First-principles data

According to r2SCAN + spin-orbit coupling, monoclinic Y<sub>2</sub>CrCoSi<sub>2</sub>C in Cm has a spin magnetization μ₀M of 0.12 T.

According to HSE06 hybrid DFT, monoclinic TlOsOCl<sub>4</sub> in C2/m has a calculated energy band gap of 1.03 eV.

At the HSE06 hybrid DFT level, tetragonal Ti<sub>3</sub>WCu<sub>2</sub> in P4/mmm shows a heat of formation of 0.03 eV/atom.

At the r2SCAN meta-GGA level, orthorhombic RuPd<sub>3</sub>Ir<sub>2</sub>Si<sub>3</sub> in Amm2 shows a Debye temperature Θ<sub>D</sub> from the average sound velocity of 332.6 K.

According to PBEsol on HSE06 bands + spin-orbit coupling, tetragonal ordered Sc<sub>0.5</sub>Al<sub>0.5</sub>N in I4<sub>1</sub>/amd has an electron mobility averaged over all directions at 300 K of 154.3 cm² V⁻¹ s⁻¹, an electron mobility in the ab plane at 300 K of 132.3 cm² V⁻¹ s⁻¹, an electron mobility parallel to c at 300 K of 198.4 cm² V⁻¹ s⁻¹, an average electron mobility μ<sub>e</sub> parallel to the strain plane at 300 K of 132.3 cm² V⁻¹ s⁻¹, an electron mobility perpendicular to the strained plane at 300 K of 198.4 cm² V⁻¹ s⁻¹ and a μ<sub>p</sub> at 300 K (isotropic average) of 91.35 cm² V⁻¹ s⁻¹.

At the r2SCAN+U level, orthorhombic NaMg<sub>2</sub>TiF<sub>8</sub> in Cmmm shows a nearest-neighbour bond length d(Mg–F) of 1.96 angstrom, a nearest-neighbour bond length d(Ti–F) of 1.96 angstrom and a nearest-neighbour bond length d(Na–F) of 2.15 angstrom.

According to r2SCAN+U, MnHfTiO6 in P42nm has a nearest-neighbour bond length d(Mn–O) of 1.90 angstrom, a nearest-neighbour bond length d(Ti–O) of 1.96 angstrom and a nearest-neighbour bond length d(Hf–O) of 2.06 angstrom.

According to HSE06 hybrid DFT, orthorhombic Na<sub>7</sub>H<sub>5</sub>O in Cmcm has a calculated energy band gap of 3.82 eV.

According to r2SCAN meta-GGA, orthorhombic BaNiSc<sub>2</sub>S<sub>4</sub> in Cmcm has a sulfur 3p band centre (filled states only, valence band top at zero) of -4.41 eV.

At the r2SCAN meta-GGA level, orthorhombic Hf<sub>2</sub>AlSi in Amm2 shows an elastic stiffness constant C<sub>44</sub> of 78.0 GPa, an elastic stiffness constant C<sub>55</sub> of 69.6 GPa and an elastic stiffness constant C<sub>66</sub> of 151 GPa.

According to r2SCAN meta-GGA, orthorhombic magnesium orthogermanate (Mg<sub>2</sub>GeO<sub>4</sub>) in Fddd has a mean Mg Bader volume of 5.1 Å^3, a mean Ge Bader volume of 7.6 Å^3 and a mean O Bader volume of 15.0 Å^3.

When BeO (P42/mnm) is measured, the density is 2.69 g/cm³ (beta, tetragonal). When BeO (P63mc) is measured, the Young's modulus is 380 GPa (ceramic, 298 K) and the Poisson's ratio is 0.201 (isotropic average of measured elastic constants). When BeO (bromellite, P63mc) is measured, the shear modulus is 162 GPa (298 K). When BeO (wurtzite, P63mc) is measured, the bulk modulus is 220.1 GPa. According to r2SCAN meta-GGA, BeO in P42/mnm has a shear modulus of 140 GPa, an E of 344 GPa, a Poisson ratio of 0.23, a ρ of 2.92 g cm⁻³, a bulk modulus −V(∂P/∂V) of 211 GPa and a universal anisotropy index (5G_V/G<sub>R</sub> + K<sub>V</sub>/K<sub>R</sub> − 6) of 0.14.

According to WC, AgAlTe2 in P42/m has a C<sub>44</sub> of -1.70 GPa.

At the r2SCAN+rVV10 level, K5AmTaP4 in Cc shows a V<sub>zz</sub>(Ta) of 5.00 ×10²¹ V/m², a Ta-site field-gradient asymmetry parameter of 0.99, a Ta quadrupolar coupling constant C<sub>Q</sub> (absolute value) of 383 MHz and a highest NQR transition frequency for Ta of 73.6 MHz.

According to rev-vdW-DF2, orthorhombic InAlS<sub>2</sub>Se in Cmc2<sub>1</sub> (+1.5% biaxial strain in the (010) plane) has an effective mass of electrons of 0.19 m0.

According to r2SCAN + spin-orbit coupling, monoclinic AgCdAlTe<sub>3</sub> in Cm (remark: The undoped crystal's own electrons and holes change the coefficient by 10 μV/K or more up to 10¹⁸ per cm³ at 900 K, and the second set's often at heavier doping and lower temperature too. Those values hang on the gap, and on giving electrons and holes the same relaxation time. r2SCAN usually makes a gap too narrow. HSE06 gives these bands a gap of 1.22 eV) has an intrinsic thermopower at 600 K with a scattering rate proportional to the density of states of -723 μV K⁻¹ and an intrinsic thermopower at 900 K with a scattering rate proportional to the density of states of -477 μV K⁻¹.